Calculated properties

When orthorhombic PtGeS (Pca2₁) is calculated with DFT-r2SCAN, the average longitudinal optical (LO) phonon energy is 30 meV.
When monoclinic Mg₂CuO₃ (C2/m) is calculated with DFT-HSE06, the calculated bandgap energy is 3.45 eV.
We ran DFT-r2SCAN on rhombohedral HgBa₂O₃ (R3̄m) and found that its r²SCAN energy gap without spin-orbit interaction is 2.68 eV.
When orthorhombic CdCu₂SiTe₂Se₂ (Fmm2) is calculated with r²SCAN + SOC (remark: The undoped crystal's own electrons and holes change the coefficient by 10 μV/K or more up to 10¹⁸ per cm³ at 600 K and up to 10¹⁹ at 900 K, and the second set's often at heavier doping and lower temperature too. Those values, of which some even have their sign reversed, hang on the gap, and on giving electrons and holes the same relaxation time. r2SCAN usually makes a gap too narrow. HSE06 gives these bands a gap of 1.08 eV), the Seebeck coefficient S_a of the undoped material at 300 K is -260 uV/K, the Seebeck coefficient S_a of the undoped material at 600 K is -181 uV/K, the Seebeck coefficient S_a of the undoped material at 900 K is -137 uV/K, the Seebeck coefficient along b at zero doping and T = 300 K is -816 uV/K, the Seebeck coefficient along b at zero doping and T = 600 K is -434 uV/K and the Seebeck coefficient along b at zero doping and T = 900 K is -293 uV/K.
When triclinic C₇H₈AuBrN₂ (P1̄) is calculated with r²SCAN+rVV10, the mean N Bader volume is 10.5 Å^3, the mean H Bader volume is 5.8 Å^3, the mean Au Bader volume is 29.7 Å^3, the mean C Bader volume is 10.6 Å^3 and the mean Br Bader volume is 36.6 Å^3.
Experiment gives NpCl3 (P63/m) a volume of 25.36 Å³/atom (diffraction). We ran r²SCAN+rVV10 on orthorhombic NpCl₃ (Cmcm) and found that its average volume per atom is 24.8 Å3/atom.
We ran DFT-r2SCAN on triclinic Pa₉LiO₂₀ (P1̄) and found that its occupation n_6d per Pa atom is 1.4, its mean energy of the filled protactinium 6d states measured from the Fermi level is -6.82 eV, its occupation n_5f per Pa atom is 1.6, its mean energy of the filled protactinium 5f states measured from the Fermi level is -3.52 eV, its occupation n_2p per O atom is 4.6 and its mean energy of the filled oxygen 2p states measured from the Fermi level is -5.79 eV.
When monoclinic Al₄W (Cm) is calculated with RPBE, the cell length a is 5.309 Å, the unit-cell parameter b is 17.924 Å, the lattice parameter c is 5.273 Å and the β is 100.00 deg.
We ran DFT-r2SCAN on a substitutionally disordered alloy of Hf₂Ge₀.₂₅Si₀.₇₅ (I4/mcm) and found that its average volume per atom is 18.7 Å3/atom.
When BaFe4As12 (Im-3) is calculated with DFT-r2SCAN, the arsenic electric field gradient (V_zz) is -18.0 ×10²¹ V/m², the EFG asymmetry (As) is 0.49, the As quadrupolar coupling magnitude is 136 MHz and the max. NQR freq. (As) is 70.4 MHz.
When tetragonal ZrAgNO (P4/mmm) (under an applied pressure of 2.5 GPa) is calculated with DFT-PBEsol, the average DOS within approximately ±0.2 eV of the Fermi level is 0.223 states/eV per atom and the Fermi-surface average of v_F is 6.444 10⁵ m/s.
When n-type carriers in monoclinic Bi₂Ba₂O₂Se₃ (C2/m) is calculated with HSE06 + SOC, the thermopower S with 1e+18 carriers/cm³ at 900 K is -658 uV/K, the thermopower S with 1e+19 carriers/cm³ at 900 K is -460 uV/K, the thermopower S with 1e+20 carriers/cm³ at 900 K is -262 uV/K and the thermopower S with 1e+21 carriers/cm³ at 900 K is -63 uV/K.